Computed values

* La4Mg7Si6 (space group No. 12): DFT-r2SCAN elastic constant (C11) 127 GPa, elastic constant (C12) 34.4 GPa, elastic constant (C13) 23.4 GPa, elastic constant (C22) 128 GPa, elastic constant (C23) 37.6 GPa, elastic constant (C33) 121 GPa
* NaNiScF6 (space group P-31c): r2SCAN+U electron density of states mass 23 m_e, effective density of conduction states at 300 K 2.8e+21 per cm³, distance to the next conduction band of its spin 0.00 eV, distance to the conduction bottom of the other spin 0.73 eV, hole mass 47 m_e, hole density of states mass 27 m_e
* AgCrO4 (space group No. 12): r2SCAN+rVV10 shifted to the HSE06 gap refractive index at 589 nm (along b) 3.90, refractive index at 589 nm (at 29° from a) 2.42, refractive index at 589 nm (at 55° from c) 2.91
* AlGaP (81.25% Al)–AlGaP (68.75% Al) heterointerface grown on GaP(001): HSE06 + SOC electron barrier from the first layer into the second 0.073 eV, hole barrier from the first layer into the second -0.079 eV, theoretical first layer's gap 2.208 eV, theoretical second layer's gap 2.203 eV
* LiCaN (space group No. 62), mobile holes (h⁺): r2SCAN + SOC Seebeck coefficient at 900 K (doping 1e+18 per cm³) 870 μV/K, Seebeck coefficient at 900 K (doping 1e+19 per cm³) 672 μV/K, Seebeck coefficient at 900 K (doping 1e+20 per cm³) 474 μV/K, Seebeck coefficient at 900 K (doping 1e+21 per cm³) 279 μV/K
* Li5NBr2 (space group No. 71), at 300 K: DFT-r2SCAN lattice thermal conductivity within one 100 nm grain (a) 2.4 W/(m K), lattice thermal conductivity within one 100 nm grain (b) 1.4 W/(m K), lattice thermal conductivity within one 100 nm grain (c) 1.3 W/(m K)
* Y2PtCu (space group No. 26): DFT-r2SCAN bulk modulus 92 GPa
* Pm-3m KHgF3(100) on Pnma ThS2(100): r2SCAN+rVV10 work of separation 2.25 J/m², shortest distance across 2.12 Å, interface dipole -0.95 eV
* Na4U3RuN8 (space group No. 166): DFT-r2SCAN electron mass (in the ab plane) 1.8 m_e, electron mass (along c) 6.7 m_e
* CaS(100) [Fm-3m] on top of CaHI(001) [P4/nmm], fit 2: r2SCAN+rVV10 work of separation 0.220 J/m², shortest distance across 3.61 Å, interface dipole -0.0718 eV
* Sr2Ni4Ga3Ge (space group No. 115): DFT-r2SCAN resistivity times mean free path along worst axis 30.0 ×10⁻¹⁶ Ω m²
* MgAuP (space group No. 156): DFT-r2SCAN plasma frequency 3.94 eV, rms Fermi velocity 8.07 ×10⁵ m/s, resistivity times mean free path 25.9 ×10⁻¹⁶ Ω m², lowest plasma frequency 3.50 eV, highest plasma frequency 4.15 eV, resistivity times mean free path along best axis 24.6 ×10⁻¹⁶ Ω m²
* C21H12OS2 (space group P2/c): BEEF-vdW formation energy -0.1 eV per atom
* Cu2ZnSiTe4 (space group I-4), temperature: 300: DFT-r2SCAN lattice thermal conductivity along c at 300 K by the Boltzmann equation in r2SCAN 7.74 W/(m K)
* YPaS4 (space group C2/m): r2SCAN+rVV10 shifted to the HSE06 gap refractive index at 589 nm (nearly perpendicular to the bc plane) 2.31, refractive index at 589 nm (along b) 2.69, refractive index at 589 nm (at 6° from c) 2.73
* RbIn4 (space group No. 139): DFT-r2SCAN (remark: metallic, and in good metals electrons carry most of the heat) electronic thermal conductivity by Wiedemann Franz at 300 K 32 W/(m K), bulk over shear modulus 2.08, longitudinal sound speed 2.94 km/s, transverse sound speed 1.59 km/s, mean sound speed 1.78 km/s, Debye temperature 168 K, minimum lattice thermal conductivity 0.35 W/(m K)
* K6PbF8 (space group No. 148): r2SCAN + SOC r2SCAN gap with the coupling 4.91 eV
* Ta5VIr2 (space group No. 115): DFT-r2SCAN absorption of a small sphere in water (400 to 700 nm) 9.3 μm²/μm³, absorption of a small sphere in water (700 to 1350 nm) 3.2 μm²/μm³
* Sc3MgIn4 (space group No. 139): DFT-r2SCAN formation energy -0.5 eV per atom
* KH3P2O6 (space group No. 14): DFT-r2SCAN shear modulus 11.3 GPa, Young's modulus 29.6 GPa, Poisson ratio 0.31, density 2.18 g/cm³, hydrostatic bulk modulus 25.4 GPa, universal anisotropy index 0.86
* Fe3NiPt12 (space group No. 123): DFT-r2SCAN mean Bader charge (Fe) 1.05 e, mean Bader charge (Ni) 0.52 e, mean Bader charge (Pt) -0.31 e
* β-gallium monosulfide (space group No. 194), substitutional nitrogen on the sulfur site (N_S): r2SCAN+rVV10 with HSE06 band edges emission width at 300 K (electron capture at charge 0) 0.28 eV
* NiPd2Sn4 (space group No. 166): DFT-r2SCAN mean Bader basin volume (Ni) 14.3 Å³, mean Bader basin volume (Pd) 20.2 Å³, mean Bader basin volume (Sn) 21.7 Å³
* Sc3Zn7Ga4 (space group No. 12): DFT-r2SCAN reflectance (450 nm) 56 %, reflectance (550 nm) 58 %, reflectance (633 nm) 58 %, reflectance (650 nm) 59 %
* HfTe (space group No. 166): the learned potential PET-MAD, at its own relaxed structure and not DFT's volume in a learned potential, at its own relaxed structure 28.75 Å³ per atom, formation energy in a learned potential, at its own relaxed structures -0.487 eV per atom, energy above rivals in a learned potential, at its own relaxed structures 366 meV per atom
* Ni2Pt3Zn4 (space group No. 12): DFT-r2SCAN bulk modulus 186 GPa
* Ag2CdSnS4 (space group No. 7): DFT-HSE06 theoretical band gap 1.6 eV
* MoCoNi2 (space group No. 63), (001) surface, 6.2 Å film: r2SCAN+rVV10 density of states within about 0.2 eV of the Fermi level 0.793 states/eV per atom
* orthorhombic diantimony triselenide: r2SCAN+rVV10 volume 28 Å³ per atom [observed: volume = 26.92 Å³/atom (diffraction)]
* Pd3AgAu4 (space group No. 12): DFT-r2SCAN interband ε2 (3 eV) 10, interband ε2 (5 eV) 4.8
* RuSi15C16 (space group No. 8), (041) surface: DFT-r2SCAN surface energy 2.5 J/m²
* TiPd2In2 (space group No. 59): DFT-r2SCAN field gradient Vzz (Ti) -3.78 ×10²¹ V/m², field gradient's asymmetry (Ti) 0.68, quadrupole coupling size (Ti) 22.6 MHz, highest NQR line (Ti) 4.60 MHz